First-principles data

We ran r²SCAN on Pb2(BO3)Br in P321, no. 150 and found that its vibrational entropy (50 K) is 44.8 J/(mol K), its vibrational entropy (100 K) is 97.3 J/(mol K), its vibrational entropy (200 K) is 168.7 J/(mol K), its vibrational entropy (298 K) is 219.1 J/(mol K), its vibrational entropy (600 K) is 321.3 J/(mol K) and its vibrational entropy (1000 K) is 404.6 J/(mol K). When TaNbAl6 in P4/mmm, no. 123 is calculated with r²SCAN, the energy above hull is 0.0 meV/atom, the cohesive energy is 4.92 eV/atom, the states at Fermi level is 0.14 per eV per atom, the unenhanced Sommerfeld coefficient is 2.72 mJ/(mol K²), the density is 5.76 g/cm³ and the formation energy with spin-orbit coupling is -0.423 eV/atom. We ran r²SCAN on Ag6ZnSn in P-1 and found that its energy above hull is 79 meV/atom, its cohesive energy is 2.68 eV/atom, its states at Fermi level is 0.25 per eV per atom, its unenhanced Sommerfeld coefficient is 4.72 mJ/(mol K²), its density is 9.38 g/cm³ and its formation energy with spin-orbit coupling is 0.066 eV/atom. We ran r2SCAN+U+rVV10 on NH4V(NH3)O(PO4) in P21 and found that its vibrational entropy (50 K) is 13 J/(mol K), its vibrational entropy (100 K) is 45 J/(mol K), its vibrational entropy (200 K) is 120 J/(mol K), its vibrational entropy (298 K) is 187 J/(mol K), its vibrational entropy (600 K) is 349 J/(mol K) and its vibrational entropy (1000 K) is 498 J/(mol K). We ran r²SCAN on Au3In2Sn2 in C2/m, no. 12 and found that its energy above hull is 79 meV/atom, its cohesive energy is 3.22 eV/atom, its states at Fermi level is 0.39 per eV per atom, its unenhanced Sommerfeld coefficient is 6.44 mJ/(mol K²), its density is 10.59 g/cm³ and its formation energy with spin-orbit coupling is -0.137 eV/atom. When Ca4Rh7Sn6 in Im-3m, no. 229 is calculated with r²SCAN, the energy above hull is 0.0 meV/atom, the cohesive energy is 4.55 eV/atom, the states at Fermi level is 0.34 per eV per atom, the unenhanced Sommerfeld coefficient is 13.8 mJ/(mol K²), the density is 7.87 g/cm³ and the formation energy with spin-orbit coupling is -0.670 eV/atom. We ran harmonic phonons in HSE06 (as a correction to r2SCAN's) on layered alpha-LiAlO2 (element: Li) and found that its ratio of the lowest phonon gap's upper edge to its lower (1 if there is no gap) by HSE06 is 1, its zero-point energy by HSE06 is 85.0 meV per atom, its vibrational entropy at 298 K by HSE06 is 46.4 J/(mol K), its harmonic heat capacity at 298 K by HSE06 is 67.2 J/(mol K), its mean frequency of Li's vibrations by HSE06 is 368 cm⁻¹ and its mean force constant of Li by HSE06 is 60.6 N/m. In the lab, LiAlO2 (R-3m) shows a heat capacity of 67.83 J/(mol K) (α, 298.15 K). In the lab, LiAlO2 (phase not stated) shows a standard entropy of 53.3 J/(mol K) (298 K). When Co-Al-Ga-Zr amorphous alloy (19 at.% Al, 14 at.% Ga and 11 at.% Zr, balance Co) is calculated with r²SCAN (remark: a learned potential made the glass), the vibrational entropy at 300 K is 3.66 k_B per atom and the zero-point energy is 36.5 meV/atom. When Zr3FeSi3 in C2/m is calculated with r²SCAN, the energy above hull is 9 meV/atom, the cohesive energy is 5.96 eV/atom, the states at Fermi level is 0.42 per eV per atom, the unenhanced Sommerfeld coefficient is 6.86 mJ/(mol K²) and the density is 5.88 g/cm³. When BaScSi in P4/nmm, no. 129 is calculated with r²SCAN, the energy above hull is 46 meV/atom, the cohesive energy is 4.14 eV/atom, the states at Fermi level is 0.44 per eV per atom, the unenhanced Sommerfeld coefficient is 3.09 mJ/(mol K²) and the density is 3.97 g/cm³. We ran r2SCAN+rVV10 on SnSb4Te7 in P-3m1, no. 164 and found that its vibrational entropy (50 K) is 116 J/(mol K), its vibrational entropy (100 K) is 274 J/(mol K), its vibrational entropy (200 K) is 466 J/(mol K), its vibrational entropy (298 K) is 583 J/(mol K), its vibrational entropy (600 K) is 791 J/(mol K) and its vibrational entropy (1000 K) is 943 J/(mol K). Experimentally, SnSb4Te7 (P-3m1) has a standard entropy of 613 J/(mol K) (powder, 298 K, EMF of concentration cells). When PbHo5Te4 in I4/m, no. 87 is calculated with r2SCAN+rVV10, harmonic, the top of the phonon spectrum by r2SCAN is 151 cm⁻¹, the vibrational entropy at 298 K by r2SCAN is 460 J/(mol K), the most imaginary phonon (negative, or 0 if there is none) by r2SCAN is 0 cm⁻¹, the root-mean-square displacement of Te along one axis at 0 K by r2SCAN is 0.0371 Å, the mean frequency of Te's vibrations by r2SCAN is 117 cm⁻¹ and the mean force constant of Te by r2SCAN is 113 N/m. When Ag4Zn in I4/m, no. 87 is calculated with r²SCAN, the energy above hull is 16 meV/atom, the cohesive energy is 2.60 eV/atom, the states at Fermi level is 0.26 per eV per atom, the unenhanced Sommerfeld coefficient is 3.05 mJ/(mol K²) and the density is 9.91 g/cm³. When CaCu2In3 in Cmcm, no. 63 is calculated with r²SCAN, the energy above hull is 105 meV/atom, the cohesive energy is 3.06 eV/atom, the states at Fermi level is 0.21 per eV per atom, the unenhanced Sommerfeld coefficient is 2.94 mJ/(mol K²) and the density is 6.64 g/cm³. When LaCeSbO2 in I4mm is calculated with r²SCAN, the energy above hull is 0.0 meV/atom, the cohesive energy is 6.18 eV/atom, the states at Fermi level is 0.50 per eV per atom, the unenhanced Sommerfeld coefficient is 5.95 mJ/(mol K²), the density is 6.63 g/cm³ and the formation energy with spin-orbit coupling is -2.954 eV/atom. We ran r²SCAN on Ni12Al3Ge in P4/mmm, no. 123 and found that its energy above hull is 1 meV/atom, its cohesive energy is 4.78 eV/atom, its states at Fermi level is 0.59 per eV per atom, its unenhanced Sommerfeld coefficient is 22.2 mJ/(mol K²) and its density is 8.11 g/cm³. We ran PBEsol on Pb3SeTe2 in P-3m1 and found that its entropy at 298.15 K is 319.38 J/(mol K). When 3R-NbS2 is calculated with PBEsol+DMFT, the electronic heat capacity coefficient γ is 7.380 mJ/(mol K²). In experiments on NbS2 (phase not stated), the Sommerfeld coefficient is 10.71 mJ/(mol K²). When Y2NiIrGa4 in Amm2, no. 38 is calculated with r²SCAN, the energy above hull is 15 meV/atom, the cohesive energy is 4.69 eV/atom, the states at Fermi level is 0.47 per eV per atom, the unenhanced Sommerfeld coefficient is 8.80 mJ/(mol K²), the density is 8.26 g/cm³ and the formation energy with spin-orbit coupling is -0.763 eV/atom. We ran r²SCAN on CuO in P4_2/mmc, no. 131 and found that its mean linear thermal expansion coefficient at 300 K is 3.761 10⁻⁶/K, its mean Grüneisen parameter at 300 K is 0.547, its heat capacity at constant pressure at 300 K is 41.38 J/(mol K) and its entropy at 298.15 K is 44.86 J/(mol K). Measurements on CuO (C2/c) find a linear thermal expansion coefficient of 9.3 10⁻⁶/K (293 to 873 K) and a heat capacity of 42.3 J/(mol K) (298.15 K, evaluated compilation). Measurements on CuO (tenorite, C2/c) find a standard entropy of 42.63 J/(mol K) (298.15 K). We ran PBEsol+DMFT on La2Ir3NiP4 in P-4m2, no. 115 (under +2.4% shear between [110] and [001]) (remark: doubtful: the cells may differ in a second way, such as a distortion that only some of them made, so their differences needn't come from the stated change) and found that its electronic heat capacity coefficient γ is 13.06 mJ/(mol K²). When Pr3PtI3 in I4132 is calculated with r2SCAN+rVV10 (remark: 4f levels left out), the energy above hull is 0.0 meV/atom, the states at Fermi level is 0.56 per eV per atom, the unenhanced Sommerfeld coefficient is 9.24 mJ/(mol K²), the density is 6.79 g/cm³ and the formation energy with spin-orbit coupling is -1.411 eV/atom. When Cu3O4 in P4/m is calculated with harmonic phonons (r2SCAN+U, with PBEsol+U's Born charges), the ratio of the lowest phonon gap's upper edge to its lower (1 if there is no gap) by r2SCAN+U is 1, the zero-point energy by r2SCAN+U is 71.0 meV per atom, the vibrational entropy at 298 K by r2SCAN+U is 129.5 J/(mol K) and the harmonic heat capacity at 298 K by r2SCAN+U is 128.8 J/(mol K). When MgMnGe in P4/nmm, no. 129 is calculated with r²SCAN, the vibrational entropy (50 K) is 6.3 J/(mol K), the vibrational entropy (100 K) is 27.0 J/(mol K), the vibrational entropy (200 K) is 65.4 J/(mol K), the vibrational entropy (298 K) is 92.4 J/(mol K), the vibrational entropy (600 K) is 143.1 J/(mol K) and the vibrational entropy (1000 K) is 180.9 J/(mol K). We ran r²SCAN on Ca2CuAu3Zn4 in P-4m2, no. 115 and found that its energy above hull is 48 meV/atom, its cohesive energy is 2.87 eV/atom, its states at Fermi level is 0.39 per eV per atom, its unenhanced Sommerfeld coefficient is 9.2 mJ/(mol K²), its density is 8.63 g/cm³ and its formation energy with spin-orbit coupling is -0.465 eV/atom. We ran r²SCAN on Cu3GaSe4 in I-42m, no. 121 and found that its energy above hull is 0.0 meV/atom, its cohesive energy is 3.48 eV/atom, its states at Fermi level is 0.71 per eV per atom, its unenhanced Sommerfeld coefficient is 13.36 mJ/(mol K²) and its density is 5.70 g/cm³. When Sm2O2(CN2) in P-3m1, no. 164 is calculated with r²SCAN, the isochoric heat capacity (50 K) is 21.7 J/(mol K), the isochoric heat capacity (100 K) is 60.2 J/(mol K), the isochoric heat capacity (200 K) is 105.7 J/(mol K), the isochoric heat capacity (298 K) is 128.1 J/(mol K), the isochoric heat capacity (600 K) is 154.0 J/(mol K) and the isochoric heat capacity (1000 K) is 165.2 J/(mol K). We ran PBEsol+DMFT on HfCo2P2 in P-3m1, no. 164 and found that its electronic heat capacity coefficient γ is 13.030 mJ/(mol K²). We ran r2SCAN+rVV10 on Pr7AlBr12 in R-3 and found that its energy above hull is 36 meV/atom, its states at Fermi level is 0.42 per eV per atom, its unenhanced Sommerfeld coefficient is 19.6 mJ/(mol K²) and its density is 4.86 g/cm³. We ran r²SCAN on Ba2Pd6InP in R-3m, no. 166 and found that its energy above hull is 20 meV/atom, its cohesive energy is 4.17 eV/atom, its states at Fermi level is 0.13 per eV per atom, its unenhanced Sommerfeld coefficient is 3.0 mJ/(mol K²) and its density is 7.87 g/cm³. We ran r²SCAN on TeO3 in Pnma, no. 62 and found that its isochoric heat capacity (50 K) is 6.0 J/(mol K), its isochoric heat capacity (100 K) is 24.4 J/(mol K), its isochoric heat capacity (200 K) is 54.4 J/(mol K), its isochoric heat capacity (298 K) is 71.2 J/(mol K), its isochoric heat capacity (600 K) is 90.4 J/(mol K) and its isochoric heat capacity (1000 K) is 96.0 J/(mol K). When Ni9Al3C in P4/mmm is calculated with r²SCAN, the energy above hull is 55 meV/atom, the cohesive energy is 4.97 eV/atom, the states at Fermi level is 0.57 per eV per atom, the unenhanced Sommerfeld coefficient is 17.4 mJ/(mol K²) and the density is 7.37 g/cm³.